Simulation summary

tetragonal Ac2MgSb4 [No. 119] | r2SCAN+rVV10 | atomic volume: 32.7 Å³/atom
Rb3KI4 [Pm-3m] | PET-OMAD-S (machine-learned potential) | atomic volume: 47.3 Å³/atom
LaSb5O12 [R-3m] | r²SCAN | atomic volume: 14.2 Å³/atom [experiment: volume 13.96 Å³/atom (293 K, diffraction)]
tetragonal CsNa5S3 [No. 129] | r²SCAN | atomic volume: 25.4 Å³/atom
wurtzite InN [P63mc], +1.5% biaxial strain in the (0001) plane | PET-OMAD-S (machine-learned potential) | atomic volume: 15.8 Å³/atom [experiment: unstrained InN (P63mc): volume 15.39 Å³/atom (diffraction)]
NaGaSeS [Fmmm] | r2SCAN+rVV10 | atomic volume: 21.2 Å³/atom
Ti2VCN2 [I4mm] | PBEsol | atomic volume: 9.2 Å³/atom
rhombohedral NaNCO [No. 160], (0001) biaxial strain, ε = +0.5% | r²SCAN | atomic volume: 13.9 Å³/atom [experiment: unstrained NaNCO (R3m): volume 13.93 Å³/atom (diffraction)]
trigonal Cs2(PF6)I [No. 149] | r2SCANh | atomic volume: 32.6 Å³/atom
Ta9Ni2Os2C7 [I4/mmm] | r²SCAN | atomic volume: 12.0 Å³/atom
trigonal Ba2OsH6 [No. 164] | PBE | atomic volume: 14.0 Å³/atom
tetragonal LaC2 [No. 139] | PBEsol | atomic volume: 16.5 Å³/atom [experiment: volume 16.95 Å³/atom (diffraction)]